C (Fd-3m), +1% biaxial strain in the (001) plane by PBEsol => minimum optical phonon frequency ω_min at the Γ point (imaginary modes negative) 1281 1/cm, isotropic average of the lattice thermal conductivity tensor at 300 K 2172 W/(m K), κ_L perpendicular to c at 300 K 2168 W/(m K), c-axis phonon thermal conductivity κ_ph at T = 300 K 2181 W/(m K), lattice thermal conductivity (κ_xx + κ_yy + κ_zz)/3 at 300 K with one isotope per element 3033 W/(m K) [experiment: unstrained C (Fd-3m): thermal conductivity = 2200 W/(m K) (300 K); unstrained C (diamond, Fd-3m): thermal conductivity = 2000 W/(m K) (type I)]